Simulation summary

Formula & Symmetry & Method & Atomic volume [Å³ per atom] & expt. \\
\hline
tetragonal CaCoCuGe$_{2}$ & I$\bar{4}$m2 & r²SCAN & 16.9 & - \\
triclinic C$_{2}$H$_{7}$N$_{3}$O$_{2}$ & P$\bar{1}$ & HSE06+D3 & 7.8 & volume = 7.98 Å³/atom (293 K, diffraction) \\
cubic YZr$_{3}$N$_{4}$ & Pm$\bar{3}$m & PBEsol & 12.3 & - \\
rhombohedral VBS$_{3}$ & R$\bar{3}$ & r2SCAN+rVV10 & 17.2 & - \\
tetragonal Sc$_{2}$PdSi$_{2}$ & P4/mbm & MS0 & 16.9 & - \\
orthorhombic zinc metastannate (ZnSnO$_{3}$) & Amm2 & HSE06 & 16.8 & - \\
hexagonal YHf$_{3}$N$_{4}$ & P6$_{3}$/mmc & r²SCAN & 12.2 & - \\
monoclinic strontium chromate (SrCrO$_{4}$) & P2$_{1}$/c & HSE06+D3 & 14.0 & volume = 14.26 Å³/atom (diffraction) \\
Rb2CrPu3O12 & C2/m & r2SCAN+U & 16.9 & - \\
monoclinic Li$_{3}$BaSb$_{2}$ & C2/m & r2SCAN+rVV10 & 25.7 & - \\
CoTe & P63/mmc & r²SCAN & 18.6 & - \\
Sc3NiSi3 & C2/m & r2SCAN+rVV10 & 16.6 & - \\
trigonal HfPt$_{2}$O$_{6}$ & P$\bar{3}$1m & PBEsol & 11.3 & - \\
orthorhombic ZrMoAl & Cmcm & r²SCAN & 17.9 & - \\
monoclinic Li$_{2}$In$_{2}$SiS$_{6}$ & Cc & MACE-MPA-0+D3(BJ) (machine-learned potential) & 21.3 & volume = 21.87 Å³/atom (296 K, diffraction) \\
Ca6Pd2Ga & Immm & r²SCAN & 28.6 & - \\